GaO₅RuSr (#15) | r²SCAN | maximum on-site magnetic moment 1.42 Bohr magnetons | saturation magnetic polarisation J_s 0.00 T | lowest energy among non-FM spin configurations, referenced to FM -128.4 meV per magnetic atom
CrFeO₆Rh₂ (#146), start: r²SCAN | spin-polarised G0W0@r2SCAN (with PBEsol+U's spin-orbit coupling added) | QP gap E_g (G0W0/r2SCAN, with spin-orbit interaction) 1.59 eV | conduction band edge spin splitting (r2SCAN+G0W0 with SOC) 0.45 eV
K2Au2TeSe (Pmmn) | GGA-PBE | magnetic moment per atom 0.00 μ_B/atom
MgAl2O3(OH)2 (C2/m) | HSE06 | calculated band gap 6.96 eV
AsIr (#19), NM calculation | r²SCAN | formation enthalpy -0.19 eV/atom
Cs2VCl6 (I4/mmm) | r2SCAN+U+rVV10 | formation enthalpy -1.83 eV/atom
epsilon-hafnium dihydride (#139) | LDA (remark: doubtful) | average electron speed at the Fermi level 5.012 10⁵ m/s
Hg₃Se₄Zn (#215) | revPBE+D3 | ΔE_mix vs. F-43m ZnSe and F-43m HgSe 3.543 meV per atom
Cl₆Cs₂LiLu (#166), +2.4% axial strain in the [11-20] direction | CHGNet 0.3.0+D3(BJ) (machine-learned potential) | energy relative to the unstrained structure 1.130 meV per atom | σ_uniaxial (tensile > 0) 0.521 GPa
ScNbPt2Sn2 (I-42d) | GGA-PBE | ρ 10.01 g/cm^3 | cohesive energy of the solid 5.59 eV/atom
palladium (Pd) | GGA-PBEsol | polycrystalline P-wave velocity 4.782 km s⁻¹ | speed of sound (shear waves, polycrystal) 2.073 km s⁻¹ | Debye temperature derived from elastic moduli 285.4 K [observed: longitudinal speed of sound 4.68 km/s (polycrystal), transverse speed of sound 1.9 km/s (fcc), Debye temperature 275 K]
CrO₅Ti (#85), start: r²SCAN | G0W0@r2SCAN | minimum direct gap from r²SCAN-based G₀W₀ 3.19 eV | ΔE_g (direct minus fundamental, G0W0 from r²SCAN) 0.28 eV